Vanadium
Electron affinity: 0.53 eV

Germanium
Electron affinity: 1.23 eV

Fluorine
Electron affinity: 3.40 eV

Gold
Electron affinity: 2.31 eV